Laboratory data

- Mg2Si (β, cubic, Fm-3m, 12 atoms per cell, precipitate phase in Al-Mg-Si alloys): volume of the conventional unit cell (experimental) 260.9 Å³
- CsCu5S3 (Pmma, Z = 2, 300 K, diffraction): volume of the conventional unit cell (experimental) 341 Å³